Calculated properties

[r2SCAN] Mn-Rh-Pt compound Mn4Rh4Pt5 in I4/m: Mn 3d projected DOS at the Fermi level (states/eV per Mn atom) = 0.33, Rh 4d projected DOS at the Fermi level (states/eV per Rh atom) = 1.34, Pt 5d projected DOS at the Fermi level (states/eV per Pt atom) = 0.62
[r2SCAN+rVV10] Pt2Si(112)/Pt(100) junction: separation work = 3.87 J/m^2, smallest cross-interface atomic separation = 2.34 angstrom, work function difference (Pt2Si minus Pt) = -0.495 eV
[r2SCAN] Sc-Pd-Zn compound Sc2PdZn5 in Cmcm: electric field gradient (EFG) Vzz at palladium nuclei = 12.5 ×10²¹ V/m², ηQ(Pd) = 0.57, absolute value of the nuclear quadrupole coupling constant of palladium = 199 MHz, highest Pd NQR frequency = 56.6 MHz
[r2SCAN] ordered Sr0.5Ca0.5Pd in P4/mmm: Sr 4d projected DOS at the Fermi level (states/eV per Sr atom) = 0.38, Ca 3d projected DOS at the Fermi level (states/eV per Ca atom) = 0.24, Pd 4d projected DOS at the Fermi level (states/eV per Pd atom) = 0.15
[r2SCAN+rVV10] Ccce AuSn4(001) on P-3m1 La2O3(0001) (remark: this method failed a lab check: work of separation): separation work = 0.62 J/m^2
[r2SCAN+D4] CdGa2O4 in P-42m, -1.2% biaxial strain in the (001) plane (remark: without LO-TO splitting): highest optical phonon frequency at Γ = 695 cm⁻¹
[r2SCAN] Sc-Pt-Ag compound Sc2PtAg in P4/mmm: N(EF) with SOC = 0.59 per eV per atom
[r2SCAN+U+rVV10] Cu3Mg(OH)6Cl2 in P-3m1: formation energy relative to the convex hull = 0.0 meV per atom, calculated density = 3.39 g/cc
[r2SCAN] La-Rh-Ga compound LaRh2Ga in R-3m: per-atom electron population of the occupied Ga(4s) states = 1.2, centre of gravity of the occupied Ga 4s states with respect to the Fermi energy = -6.93 eV, per-atom electron population of the occupied Ga(4p) states = 2.0, centre of gravity of the occupied Ga 4p states with respect to the Fermi energy = -2.96 eV
[r2SCAN+U+rVV10] CsPbCrCl6 (cesium lead chromium chloride) in P312: Cr–Cl nearest-neighbor distance = 2.37 angstrom, Pb–Cl nearest-neighbor distance = 2.87 angstrom, Cs–Cl nearest-neighbor distance = 3.42 angstrom
[r2SCAN+U] Li2CaTiO4 (lithium calcium titanium oxide) in I-42m: theoretical smallest direct band-gap energy Eg,dir = 5.04 eV
[r2SCAN+rVV10] AuAlSe2 (gold aluminum selenide) in C2: Al–Se nearest-neighbor distance = 2.42 angstrom, Au–Se nearest-neighbor distance = 2.44 angstrom
[r2SCAN+rVV10] molybdenum sulfoselenide in P-6m2: bulk modulus B0 = 54 GPa
[r2SCAN+U] V4O9 (vanadium oxide) in Pnma (remark: the magnetic order is undecided): net spin moment = 0.15 Bohr magnetons per atom
[r2SCAN] SrZnGe2 in Cmcm: ⟨q_Bader⟩(Sr) = 1.38 e, ⟨q_Bader⟩(Zn) = 0.03 e, ⟨q_Bader⟩(Ge) = -0.71 e
[HSE06] C18H26N2O14S2 in P-1: theoretical bandgap energy = 4.12 eV
[r2SCAN + spin-orbit coupling] melilite-type La2Be2GeO7, electrons as charge carriers: thermoelectric power at 900 K and a carrier density of 1e+18 cm⁻³ = -610 μV/K, thermoelectric power at 900 K and a carrier density of 1e+19 cm⁻³ = -413 μV/K, thermoelectric power at 900 K and a carrier density of 1e+20 cm⁻³ = -226 μV/K, thermoelectric power at 900 K and a carrier density of 1e+21 cm⁻³ = -84 μV/K
[r2SCAN] Ni6Ge2Sb in P-62m: Ni–Ge nearest-neighbor distance = 2.31 angstrom, Ni–Sb nearest-neighbor distance = 2.52 angstrom
[r2SCAN] Sr-Mg-Au-Sn compound SrMgAuSn2 in I-4m2: calculated density = 6.97 g/cc
[r2SCAN+rVV10 shifted to the HSE06 gap] C16H19BrFeO3 in P21: n∞ = 1.69, high-frequency dielectric constant = 2.86, index of refraction n for 589 nm light = 1.71, long-wavelength Δn = 0.058, birefringence at a wavelength of 589 nm = 0.068, Abbe no. = 44
[r2SCAN] AgTiVO5 in C2/c: formation energy relative to the convex hull = 27 meV per atom, cohesive energy (E_coh) = 5.68 eV atom⁻¹, calculated density = 4.73 g/cc
[r2SCAN] Nb4FeSi (niobium iron silicide) in P4/mcc: heat of formation = -0.26 eV atom⁻¹
[r2SCAN+U] Cs2NaCeBr6 in Fm-3m: net spin moment = 0.10 Bohr magnetons per atom
[optB88-vdW] MgB4 in Pnma: a-axis length = 5.511 angstrom, unit cell dimension b = 4.393 angstrom, c-axis length = 7.381 angstrom; vs experiment: a = 5.464, b = 4.428, c = 7.472 Å (diffraction, on the paper's own axes)
[PBEsol] Co2PdSi2 (cobalt palladium silicide) in P4/mbm: second-order elastic constant C33 = 415.1 GPa, second-order elastic constant C44 = 80.88 GPa, Poisson's ratio (Voigt–Reuss–Hill average) = 0.317, longitudinal acoustic velocity (polycrystalline average) = 6.646 km/s, aggregate shear-wave velocity VS = 3.441 km/s, Debye temperature from elastic constants = 508.6 K
[r2SCAN] Y-Ir-Ag-In compound Y3IrAg2In3 in P-62m: per-atom electron population of the occupied In(5s) states = 1.2, centre of gravity of the occupied In 5s states with respect to the Fermi energy = -5.85 eV, per-atom electron population of the occupied In(5p) states = 2.4, centre of gravity of the occupied In 5p states with respect to the Fermi energy = -2.46 eV
[r2SCAN] beryllium polyphosphate in P21/c, at 600 K: cubic anharmonicity of the forces at classical thermal amplitudes as a percentage of the harmonic term = 18, percentage contribution of four-phonon processes to the scattering of heat-carrying phonons = 33, tunnelling contribution as a percentage of thermal conductivity = 40
[LAK] L12 CrPt3 in Pm-3m: N(E) within ~0.2 eV of EF = 1.259 states/eV per atom, average vF = 3.267 10⁵ m/s, degree of spin polarisation around EF = 48.98 %, max. atomic spin moment ms = 3.238 μB; vs experiment: ordered moment = 2.22 μB (for Cr, 300 K, ordered alloy)
[r2SCAN] ZnTl2Cl2 in I4/mmm: relative permittivity εr (electronic contribution, averaged over directions) = 4.239, zero-frequency electronic refractive index (directional average) = 2.059
[optB88-vdW] CBr4N2S3 in Pna21 (remark: doubtful): effective mass of electrons = 6.80 m_0
[r2SCAN+rVV10] CsLaMgTe3 (cesium lanthanum magnesium telluride) in Cmcm: per-atom electron population of the occupied Cs(5p) states = 6.0, centroid of the occupied Cs 5p PDOS (E_VBM = 0) = -8.05 eV, per-atom electron population of the occupied La(5d) states = 1.9, per-atom electron population of the occupied La(4f) states = 0.2, centroid of the occupied La 4f PDOS (E_VBM = 0) = -0.70 eV, per-atom electron population of the occupied Te(5s) states = 1.8
[r2SCAN with HSE06 band edges] MgBeSi2P4 in I-4, lithium at the beryllium position, in the growth that favours it most (remark: further charges may be stable): charge-state +1 formation energy (EF at the VB maximum) = 1.33 eV, charge-state 0 formation energy (EF at the VB maximum) = 1.18 eV, charge-state -1 formation energy (EF at the VB maximum) = 1.39 eV